crystal; space group; case; method; result; measured
orthorhombic K2Mg3SnP4; #21; -; PET-OMat-S (machine-learned potential); "minimum optical phonon frequency ω_min at the Γ point (imaginary modes negative) 43.19 1/cm; κ_l,avg (300 K) 0.969 W/m-K; lattice thermal conductivity (κ_xx + κ_yy + κ_zz)/3 at room temperature with one isotope per element 0.980 W/m-K"; -
trigonal Hf3TiCN3; #156; -; PET-OMat-S (machine-learned potential); minimum optical phonon frequency ω_min at the Γ point (imaginary modes negative) 77.22 1/cm; -
2H-CuAlO2; #194; -; DFT-r2SCAN; "minimum optical phonon frequency ω_min at the Γ point (imaginary modes negative) 77.18 1/cm; relative permittivity ε_r (electronic contribution, averaged over directions) 5.251; directionally averaged long-wavelength refractive index 2.292; birefringence (n_e − n_o) -0.359"; CuAlO2 (R-3m): electronic permittivity = 5.1 (single crystal, in the basal plane, fit to refractive-index dispersion from interference fringes)
monoclinic AuGeAs2; #12; +3% biaxial strain in the (100) plane, other dimensions held; DFT-r2SCAN; minimum optical phonon frequency ω_min at the Γ point (imaginary modes negative) 23.26 1/cm; -
gamma-LiAlO2; -; -; DFT-r2SCAN; "minimum optical phonon frequency ω_min at the Γ point (imaginary modes negative) 125.6 1/cm; κ_l,avg (300 K) 18.98 W/m-K; κ_L perpendicular to c at room temperature 17.38 W/m-K; lattice contribution to the c-axis thermal conductivity at room temperature 22.18 W/m-K; lattice thermal conductivity (κ_xx + κ_yy + κ_zz)/3 at room temperature with one isotope per element 19.14 W/m-K"; thermal conductivity = 13.5 W/(m K) (300 K, experimental value quoted from Ortiz et al.)
monoclinic Ba2HgO2Br2; #12; +2.4% uniaxial strain along [001]; r2SCAN+D4; "minimum optical phonon frequency ω_min at the Γ point (imaginary modes negative) 62.60 1/cm; relative permittivity ε_r (electronic contribution, averaged over directions) 3.622; directionally averaged long-wavelength refractive index 1.903"; -
orthorhombic CdSn3O4; #38; +2% biaxial strain in the (001) plane, other dimensions held; r2SCAN+D3(BJ); minimum optical phonon frequency ω_min at the Γ point (imaginary modes negative) 74.64 1/cm; -
rhombohedral In6NP4As; #146; -1% biaxial strain in the (0001) plane; SevenNet-l3i5+D3(BJ) (machine-learned potential); minimum optical phonon frequency ω_min at the Γ point (imaginary modes negative) 56.60 1/cm; -
tetragonal BaZrO3; #140; -3% biaxial strain in the (001) plane; DFT-r2SCAN; "minimum optical phonon frequency ω_min at the Γ point (imaginary modes negative) 112.6 1/cm; relative permittivity ε_r (electronic contribution, averaged over directions) 4.515; directionally averaged long-wavelength refractive index 2.125; birefringence (n_e − n_o) 0.002"; unstrained BaZrO3 (Pm-3m): electronic permittivity = 4
orthorhombic In4GaAsSb4; #44; at 4.5 GPa; DFT-PBEsol; minimum optical phonon frequency ω_min at the Γ point (imaginary modes negative) 17.20 1/cm; -
cubic TiPtCuIn; #216; -; PET-OMat-S (machine-learned potential); minimum optical phonon frequency ω_min at the Γ point (imaginary modes negative) 90.34 1/cm; -
infinite-layer SrCuO2; P4/mmm; -; PBEsol+D4; minimum optical phonon frequency ω_min at the Γ point (imaginary modes negative) 150.3 1/cm; -
triclinic Ag2LiInBr2Cl4; #1; -; DFT-PBEsol; "minimum optical phonon frequency ω_min at the Γ point (imaginary modes negative) 32.58 1/cm; relative permittivity ε_r (electronic contribution, averaged over directions) 4.141; directionally averaged long-wavelength refractive index 2.035"; -
rhombohedral Rh4Sb4SeS3; #146; -; SevenNet-0 (machine-learned potential); minimum optical phonon frequency ω_min at the Γ point (imaginary modes negative) 62.09 1/cm; -
B2 PdIn; -; +0.75% uniaxial strain along [111]; MACE-MPA-0 (machine-learned potential); minimum optical phonon frequency ω_min at the Γ point (imaginary modes negative) 125.5 1/cm; -
cubic LuCu4In; #216; +2.4% biaxial strain in the (001) plane; DFT-r2SCAN; minimum optical phonon frequency ω_min at the Γ point (imaginary modes negative) 105.4 1/cm; -